Calculations on ZnAl2Se4 in I-4 (start: r²SCAN) with GW (G0W0@r²SCAN) yield a calculated E_gap of 3.97 eV. Measurements on ZnAl2Se4 (I-4) find a band gap of 3.52 eV (at 13 K, by optical spectroscopy, on a single crystal).
With r²SCAN+rVV10, we obtain for trigonal BaAg₂Te₂ in P3̄m1, trigonal an EFG tensor eigenvalue Vzz for Ag of 1.42 ×10²¹ V/m², a quadrupole asymmetry parameter for silver of 0.00, an EFG tensor eigenvalue Vzz for Ba of -0.57 ×10²¹ V/m², a quadrupole asymmetry parameter for barium of 0.00, an absolute value of eQV_zz/h at the barium nucleus of 3.26 MHz and a highest Ba NQR frequency of 1.63 MHz.
Calculations on tetragonal Fe₄Rh₅Pt in P4/mmm, tetragonal with r²SCAN yield a density of states at the Fermi energy including spin-orbit interaction of 0.56 per eV per atom and a cohesive energy including spin-orbit coupling of 5.16 eV per atom.
Calculations on tetragonal LiFe(HPO₃)₂ in I4̄2d, tetragonal with r²SCAN+U yield an EFG tensor eigenvalue Vzz for Li of 0.172 ×10²¹ V/m², a quadrupole asymmetry parameter for lithium of 0.14, an absolute value of eQV_zz/h at the lithium nucleus of 0.167 MHz, a highest Li NQR frequency of 0.084 MHz, an EFG tensor eigenvalue Vzz for Fe of -3.18 ×10²¹ V/m² and a quadrupole asymmetry parameter for iron of 0.00.
Calculations on monoclinic TaB₃ in C2/m, monoclinic with r²SCAN yield a ρ(300 K) of 17.5 uOhm cm.
With r²SCAN+rVV10, we obtain for monoclinic KLi₂(OH)₃ in P2₁/m, monoclinic a 46 component of the elastic stiffness tensor in Voigt notation of -1.6 GPa.
With r²SCAN, we obtain for Y3Ag2Sn4 in C2/m a 11 component of the elastic stiffness tensor in Voigt notation of 90.4 GPa, a 12 component of the elastic stiffness tensor in Voigt notation of 71.7 GPa, a 13 component of the elastic stiffness tensor in Voigt notation of 37.7 GPa, a 22 component of the elastic stiffness tensor in Voigt notation of 130 GPa, a 23 component of the elastic stiffness tensor in Voigt notation of 37.4 GPa and a 33 component of the elastic stiffness tensor in Voigt notation of 151 GPa.
With r²SCAN, we obtain for trigonal Mg₆RhAu₂ in P3̄m1, trigonal an ε″ (interband, 0.5 eV) of 72, an ε″ (interband, 0.75 eV) of 59, an ε″ (interband, 1 eV) of 22, an ε″ (interband, 1.25 eV) of 17, an ε″ (interband, 1.5 eV) of 18 and an ε″ (interband, 2 eV) of 18.